{"compound": "Ti7ZrBa8O24", "space_group": "I4mm, no. 107", "method": "r2SCAN", "average ion-clamped dielectric constant": 5.36}
{"compound": "Zn3Sb4O6F6", "space_group": "I-43m, no. 217", "method": "r2SCAN", "average ion-clamped dielectric constant": 3.47}
{"compound": "Sr3SiO", "space_group": "Imma", "method": "r2SCAN+rVV10 and r2SCAN", "average ion-clamped dielectric constant": 12.30}
{"compound": "GeAs2Te4", "space_group": "R-3m", "method": "r2SCAN+rVV10 and r2SCAN", "average ion-clamped dielectric constant": 65.56}
{"compound": "In4Te3", "space_group": "Pnnm, no. 58", "method": "r2SCAN+rVV10 and r2SCAN", "average ion-clamped dielectric constant": 17.01}
{"compound": "CrSi2", "space_group": "Fddd, no. 70", "measured": "CrSi2 (P6422): electronic permittivity = 30 (optical reflectivity)", "method": "r2SCAN", "average ion-clamped dielectric constant": 29.70}